{"formula": "MnSnVO₆", "sg": "P4₂nm, no. 102", "xc": "r2SCAN+U+rVV10", "maximum local moment m_max [μB]": 2.68, "magnetisation μ_0M [T]": 0.50, "energy gain of the FM state over the most stable alternative spin configuration [meV per magnetic atom]": 2}
{"formula": "CrZn₃P₄", "sg": "Pc, no. 7", "xc": "r2SCAN+rVV10", "maximum local moment m_max [μB]": 3.02, "magnetisation μ_0M [T]": 0.00, "energy gain of the FM state over the most stable alternative spin configuration [meV per magnetic atom]": -73}
{"formula": "CuV₂O₆ (copper metavanadate)", "sg": "C2/c, no. 15", "xc": "r2SCAN+U", "maximum local moment m_max [μB]": 0.66, "magnetisation μ_0M [T]": 0.00, "energy gain of the FM state over the most stable alternative spin configuration [meV per magnetic atom]": -4, "lab value": "CuV2O6 (triclinic, P-1): ordered moment 0.72 μB (for Cu, 0 K, powder neutron diffraction with NMR extrapolation)"}
{"formula": "Fe₂Ir", "sg": "Cmcm, no. 63", "xc": "r2SCAN meta-GGA", "maximum local moment m_max [μB]": 3.21, "magnetisation μ_0M [T]": 2.09, "absolute DOS spin polarization at E_F [%]": 31, "energy gain of the FM state over the most stable alternative spin configuration [meV per magnetic atom]": 76}
{"formula": "BiRhRuO₆", "sg": "P2/c, no. 13", "xc": "r2SCAN+rVV10", "maximum local moment m_max [μB]": 1.04, "magnetisation μ_0M [T]": 0.00, "absolute DOS spin polarization at E_F [%]": 0.00, "energy gain of the FM state over the most stable alternative spin configuration [meV per magnetic atom]": -52}
{"formula": "CoInIrS₄", "sg": "P4₁22, no. 91", "xc": "r2SCAN+rVV10", "maximum local moment m_max [μB]": 2.42, "magnetisation μ_0M [T]": 0.00, "energy gain of the FM state over the most stable alternative spin configuration [meV per magnetic atom]": -19}
{"formula": "TiWO4", "sg": "P2/m", "xc": "r2SCAN+U", "maximum local moment m_max [μB]": 0.86, "magnetisation μ_0M [T]": 0.00, "energy gain of the FM state over the most stable alternative spin configuration [meV per magnetic atom]": -90}
{"formula": "Gd₃CuO₆", "sg": "Ia-3, no. 206", "xc": "r2SCAN+U", "maximum local moment m_max [μB]": 6.83, "magnetisation μ_0M [T]": 1.55, "energy gain of the FM state over the most stable alternative spin configuration [meV per magnetic atom]": -31}
{"formula": "MoTcBr7", "sg": "C2/m", "xc": "r2SCAN+rVV10", "maximum local moment m_max [μB]": 1.89, "magnetisation μ_0M [T]": 0.00}
{"formula": "V3(PO4)2", "sg": "Pca21", "xc": "r2SCAN+U", "remark": "the magnetic order is undecided", "maximum local moment m_max [μB]": 2.28, "magnetisation μ_0M [T]": 0.23, "energy gain of the FM state over the most stable alternative spin configuration [meV per magnetic atom]": -37}